Volume: calculated and measured

Mn9Au31 (P4/m). Calculations give 17.01 Å³/atom with r²SCAN. In the lab it is 15.88 Å³/atom (diffraction).

BaAgP3O9 (P212121). Calculations give 14.05 Å³/atom with r²SCAN+rVV10 and 14.49 Å³/atom with r²SCAN. In the lab it is 14.38 Å³/atom (diffraction).

NaCuHfSe3 (Pnma). Calculations give 22.26 Å³/atom with r²SCAN, 21.68 Å³/atom with r²SCAN+rVV10 and 21.6 Å³/atom with PBEsol. Measurements give 22.00 Å³/atom (diffraction).

LiHoP4O12 (C2/c). Calculations give 12.17 Å³/atom with r²SCAN. Measurements give 12.31 Å³/atom (293 K, diffraction).

RbLiMo3O10 (Pnma). Calculations give 14.89 Å³/atom with r²SCAN. Experiment gives 14.59 Å³/atom (296 K, diffraction).

U2RuGa8 (P4/mmm). Calculations give 18.56 Å³/atom with r²SCAN. Measurements give 18.53 Å³/atom (diffraction).

Ba2InRuO6 (P-3m1). Calculations give 14.39 Å³/atom with r²SCAN. In the lab it is 14.34 Å³/atom (diffraction).

PdC10N2H10Cl4 (C2/m). Calculations give 11.25 Å³/atom with r²SCAN+rVV10. In the lab it is 11.72 Å³/atom (298 K, diffraction).

orthorhombic Ba2SiO4 (Pnma). Calculations give 16.41 Å³/atom with PBE, 15.99 Å³/atom with r²SCAN and 15.99 Å³/atom with PBE0. In the lab it is 15.84 Å³/atom (diffraction).

U2IrC2 (I4/mmm). Calculations give 15.28 Å³/atom with r²SCAN, 15.11 Å³/atom with PBE and 14.28 Å³/atom with LDA. Experiment gives 15.12 Å³/atom (diffraction).

Nb3O2Cl5 (Pnnm). Calculations give 19.98 Å³/atom with r²SCAN and 19.55 Å³/atom with r²SCAN+rVV10. Experiment gives 19.56 Å³/atom (diffraction).

KCrF3 (C2/m). Calculations give 14.26 Å³/atom with a learned potential, on a structure that the potential relaxed and DFT didn't, by a learned potential, on a structure that it relaxed and DFT didn't. In the lab it is 14.55 Å³/atom (diffraction).